| compound | symmetry | case | method | result | measured |
|---|---|---|---|---|---|
| ZrHf2Se6 | P-31m | - | r2SCAN+D3(BJ) | lattice constant a 6.508 Å; lattice constant c 6.190 Å; density 6.743 g/cm³; mean distance to the nearest neighbour 2.666 Å; mean distance from Se to its 3 nearest neighbours 2.671 Å | - |
| A15 Nb3Sn | - | - | GGA-PBE | lattice constant a 5.318 Å | a = 5.293 Å (A15, 298 K) |
| Hg3ZnSe2Te2 | No. 160 | - | r²SCAN | lattice constant a 4.418 Å; lattice constant c 43.66 Å; density 7.291 g/cm³; mean distance to the nearest neighbour 2.667 Å; shortest distance between two atoms 2.625 Å | - |
| C18H12P4 | No. 2 | at 3 GPa | HSE06+D3 | lattice constant a 5.218 Å; lattice constant b 7.119 Å; lattice constant c 9.991 Å; density 1.625 g/cm³; mean distance to the nearest neighbour 1.198 Å; shortest distance from C to its first shell of neighbours 1.077 Å | - |
| Ta7Co6 | No. 166 | +3% uniaxial strain along [0001] | r²SCAN | lattice constant a 4.896 Å; lattice constant c 26.82 Å; density 14.50 g/cm³; mean distance to the nearest neighbour 2.559 Å; shortest distance from Co to its first shell of neighbours 2.394 Å; longest distance from Co to its first shell of neighbours 3.002 Å | - |
| α-NbO2 | No. 88 | - | LDA | lattice constant a 13.508 Å; lattice constant c 5.965 Å | a = 13.7, c = 5.99 Å (powder neutron diffraction) |
| CsClF6 | R-3 | -0.8% biaxial strain in the (0001) plane | r²SCAN | lattice constant a 7.716 Å; lattice constant c 7.904 Å; density 3.451 g/cm³; mean distance to the nearest neighbour 1.959 Å; shortest distance from Cl to its first shell of neighbours 1.796 Å; longest distance from Cl to its first shell of neighbours 1.796 Å | - |
| CdSnPAs | I212121 | +1% biaxial strain in the (100) plane | r²SCAN | lattice constant a 5.930 Å; lattice constant b 6.122 Å; lattice constant c 11.95 Å; density 5.161 g/cm³; mean distance to the nearest neighbour 2.575 Å; shortest distance from P to its first shell of neighbours 2.547 Å | - |
| CsYZnSe3 | Cmcm | - | vdW-DF-cx | lattice constant a 4.111 Å; lattice constant b 15.732 Å; lattice constant c 10.839 Å | a = 4.141, b = 15.815, c = 10.928 Å (153 K, diffraction, on the paper's own axes) |
| Ge3S2Te4 | No. 156 | at 4 GPa | r2SCAN+rVV10 | lattice constant a 3.596 Å; lattice constant c 18.45 Å; density 6.369 g/cm³; mean distance to the nearest neighbour 2.633 Å; shortest distance from Ge to its first shell of neighbours 2.461 Å; longest distance from Ge to its first shell of neighbours 2.774 Å | - |
| Ga2MnWO8 | No. 65 | - | r²SCAN | lattice constant a 6.316 Å; lattice constant b 6.634 Å; lattice constant c 5.831 Å | - |
| MnSe | No. 129 | - | rVV10 | lattice constant a 4.029 Å; lattice constant c 5.525 Å | - |